{"compound": "B19 MoPt", "method": "r2SCAN meta-GGA", "isochoric heat capacity (50 K) [J/(mol K)]": 12.4, "isochoric heat capacity (100 K) [J/(mol K)]": 32.0, "isochoric heat capacity (200 K) [J/(mol K)]": 44.2, "isochoric heat capacity (298 K) [J/(mol K)]": 47.2, "isochoric heat capacity (600 K) [J/(mol K)]": 49.2, "isochoric heat capacity (1000 K) [J/(mol K)]": 49.6}
{"compound": "Mn3Ge", "space_group": "#59", "method": "r2SCAN meta-GGA", "isochoric heat capacity (50 K) [J/(mol K)]": 22.0, "isochoric heat capacity (100 K) [J/(mol K)]": 60.4, "isochoric heat capacity (200 K) [J/(mol K)]": 86.8, "isochoric heat capacity (298 K) [J/(mol K)]": 93.6}
{"compound": "Sr2Ir3AgSb4", "space_group": "#115", "method": "r2SCAN meta-GGA", "energy above hull [meV/atom]": 83, "cohesive energy [eV/atom]": 4.35, "states at Fermi level [per eV per atom]": 0.48, "unenhanced Sommerfeld coefficient [mJ/(mol K²)]": 11.4, "density [g/cm³]": 9.74, "formation energy with spin-orbit coupling [eV/atom]": -0.537}
{"compound": "Ti2VCuN", "space_group": "#123", "method": "r2SCAN meta-GGA", "energy above hull [meV/atom]": 65, "cohesive energy [eV/atom]": 5.36, "states at Fermi level [per eV per atom]": 0.52, "unenhanced Sommerfeld coefficient [mJ/(mol K²)]": 6.10, "density [g/cm³]": 5.76}
{"compound": "Mg3Ag2", "space_group": "#139", "method": "r2SCAN meta-GGA", "energy above hull [meV/atom]": 6, "cohesive energy [eV/atom]": 2.35, "states at Fermi level [per eV per atom]": 0.26, "unenhanced Sommerfeld coefficient [mJ/(mol K²)]": 3.10, "density [g/cm³]": 5.09}
{"compound": "Co4NiAl3", "space_group": "#99", "method": "PBEsol+DMFT", "electronic heat capacity coefficient γ [mJ/(mol K²)]": 158.96}
{"compound": "YNi2Ge", "space_group": "#194", "method": "r2SCAN meta-GGA", "energy above hull [meV/atom]": 54, "cohesive energy [eV/atom]": 4.93, "states at Fermi level [per eV per atom]": 0.58, "unenhanced Sommerfeld coefficient [mJ/(mol K²)]": 5.52, "density [g/cm³]": 7.15}
{"compound": "CaMg3", "space_group": "#194", "method": "PET-OMAD-S (machine-learned potential)", "entropy at 298.15 K [J/(mol K)]": 139.76}
{"compound": "KIrCl6", "space_group": "#216", "method": "r2SCAN+rVV10", "energy above hull [meV/atom]": 44, "cohesive energy [eV/atom]": 3.07, "states at Fermi level [per eV per atom]": 0.63, "unenhanced Sommerfeld coefficient [mJ/(mol K²)]": 11.92, "density [g/cm³]": 3.40, "formation energy with spin-orbit coupling [eV/atom]": -1.043}
{"compound": "M'-YTaO4", "method": "r2SCAN meta-GGA", "volume at 300 K [Å³/atom]": 12.40, "density at 300 K [g/cm³]": 7.45, "static bulk modulus [GPa]": 151, "bulk modulus at 0 K [GPa]": 144, "bulk modulus at 300 K [GPa]": 138, "heat capacity at constant pressure at 300 K [J/(mol K)]": 115.2, "measured": "volume 12.22 Å³/atom (diffraction); YTaO4 (M' monoclinic, P2/c): density 7.55 g/cm³ (lightly doped phosphor)"}
{"compound": "La3Ni", "space_group": "#63", "method": "r2SCAN meta-GGA", "energy above hull [meV/atom]": 22, "cohesive energy [eV/atom]": 4.26, "states at Fermi level [per eV per atom]": 1.28, "unenhanced Sommerfeld coefficient [mJ/(mol K²)]": 12.04, "density [g/cm³]": 6.39}
{"compound": "MoIrZn2", "space_group": "#99", "method": "r2SCAN meta-GGA", "energy above hull [meV/atom]": 57, "cohesive energy [eV/atom]": 4.11, "states at Fermi level [per eV per atom]": 0.36, "unenhanced Sommerfeld coefficient [mJ/(mol K²)]": 3.40, "density [g/cm³]": 12.25, "formation energy with spin-orbit coupling [eV/atom]": -0.177}
{"compound": "Ba6IrPdAu2", "space_group": "#146", "method": "r2SCAN meta-GGA", "energy above hull [meV/atom]": 49, "cohesive energy [eV/atom]": 3.51, "states at Fermi level [per eV per atom]": 0.69, "unenhanced Sommerfeld coefficient [mJ/(mol K²)]": 16.3, "density [g/cm³]": 6.13, "formation energy with spin-orbit coupling [eV/atom]": -0.459}
{"compound": "CaTiNbIr2", "space_group": "I-4m2", "method": "r2SCAN meta-GGA", "energy above hull [meV/atom]": 0.0, "cohesive energy [eV/atom]": 6.17, "states at Fermi level [per eV per atom]": 0.57, "unenhanced Sommerfeld coefficient [mJ/(mol K²)]": 6.70, "density [g/cm³]": 9.38, "formation energy with spin-orbit coupling [eV/atom]": -0.683}
{"compound": "LaTeF", "space_group": "#194", "method": "r2SCAN meta-GGA", "isochoric heat capacity (50 K) [J/(mol K)]": 27.9, "isochoric heat capacity (100 K) [J/(mol K)]": 51.6, "isochoric heat capacity (200 K) [J/(mol K)]": 66.9, "isochoric heat capacity (298 K) [J/(mol K)]": 71.1, "isochoric heat capacity (600 K) [J/(mol K)]": 73.8, "isochoric heat capacity (1000 K) [J/(mol K)]": 74.4}
{"compound": "WVS2Se2", "space_group": "#187", "method": "PBEsol+DMFT", "electronic heat capacity coefficient γ [mJ/(mol K²)]": 13.998}
{"compound": "InSiO3", "space_group": "#162", "method": "r2SCAN, harmonic", "ratio of the lowest phonon gap's upper edge to its lower (1 if there is no gap) by r2SCAN": 1.02, "zero-point energy by r2SCAN [meV per atom]": 85.9, "vibrational entropy at 298 K by r2SCAN [J/(mol K)]": 75.5}
{"compound": "NbW2MoS8", "space_group": "#25", "method": "PBEsol+DMFT", "electronic heat capacity coefficient γ [mJ/(mol K²)]": 6.77}
{"compound": "L12 HfIr3", "method": "r2SCAN meta-GGA", "mean linear thermal expansion coefficient at 300 K [10⁻⁶/K]": 6.602, "mean Grüneisen parameter at 300 K": 2.271, "heat capacity at constant pressure at 300 K [J/(mol K)]": 99.16, "entropy at 298.15 K [J/(mol K)]": 145.28}
{"compound": "Sr4GaBi4", "space_group": "#137", "method": "r2SCAN+rVV10", "energy above hull [meV/atom]": 31, "cohesive energy [eV/atom]": 3.23, "states at Fermi level [per eV per atom]": 0.44, "unenhanced Sommerfeld coefficient [mJ/(mol K²)]": 9.36, "density [g/cm³]": 6.41, "formation energy with spin-orbit coupling [eV/atom]": -0.917}
{"compound": "CaPdSi2", "space_group": "#63", "method": "r2SCAN meta-GGA", "energy above hull [meV/atom]": 43, "cohesive energy [eV/atom]": 4.54, "states at Fermi level [per eV per atom]": 0.33, "unenhanced Sommerfeld coefficient [mJ/(mol K²)]": 3.08, "density [g/cm³]": 4.54}
{"compound": "Al4Co", "space_group": "#65", "method": "PBEsol+DMFT", "electronic heat capacity coefficient γ [mJ/(mol K²)]": 3.630}
{"compound": "Ta3Pd2", "space_group": "#139", "method": "PBEsol+DMFT", "electronic heat capacity coefficient γ [mJ/(mol K²)]": 9.255}
{"compound": "ordered Ba0.5Sr0.5F2", "space_group": "#123", "method": "PBEsol, quasi-harmonic to first order, at constant pressure, with the electrons' part, if any", "heat capacity at constant pressure at 300 K by PBEsol [J/(mol K)]": 71.7}